- monoclinic RuBr4 (P2/m, monoclinic): r2SCAN+rVV10 nearest neighbours (Ru–Br) 2.41 Å
- orthorhombic ZrTaMn2 (Cmmm, orthorhombic): optB86b-vdW density of states within about 0.4 eV of the Fermi level 0.903 states/eV per atom, spin polarisation near the Fermi level -16.79 %, largest spin moment on one atom 0.259 μB
- orthorhombic V2O5 (Pnma, orthorhombic), S substituting for O, site 4c at 0.29 0.25 0.88, in equilibrium with the phases into which the crystal would decompose: r2SCAN+rVV10 with HSE06 band edges (remark: further charges may be stable) formation energy with Fermi level at valence band top (charge +4) -4.27 eV, formation energy with Fermi level at valence band top (charge +1) 2.97 eV, formation energy with Fermi level at valence band top (charge 0) 4.73 eV
- tetragonal Y4CON2 (I4/mmm, tetragonal), (001)-oriented surface, terminated by Y2N2 over Y2CO: r2SCAN work function 2.39 eV
- monoclinic SnI2 (C2/m, monoclinic), isolated sheet, 1 layer: HSE06 calculated band gap 2.70 eV [experimental value: SnI2 (C2/m): optical gap 2.57 eV (the direct exciton band, at 13 K, by polarised reflectivity, on a single crystal)]
- cubic LiZnSn (F-43m, cubic): PBEsol density of states within about 0.2 eV of the Fermi level 0.365 states/eV per atom, mean Fermi velocity 11.45 10⁵ m/s, shear modulus (Hill average) 10.73 GPa, Young's modulus (Hill average) 29.75 GPa, elastic constant C11 54.47 GPa, elastic constant C12 37.92 GPa
- spinel LiFeCr4O8: r2SCAN+U rms displacement along one axis at 298 K (Li) 0.096 Å, rms displacement along one axis at 298 K (Fe) 0.062 Å, rms displacement along one axis at 298 K (Cr) 0.058 Å, rms displacement along one axis at 298 K (O) 0.068 Å
- hexagonal Sc6WTe2 (P-62m, hexagonal): r2SCAN resistivity times mean free path along worst axis 32.0 ×10⁻¹⁶ Ω m²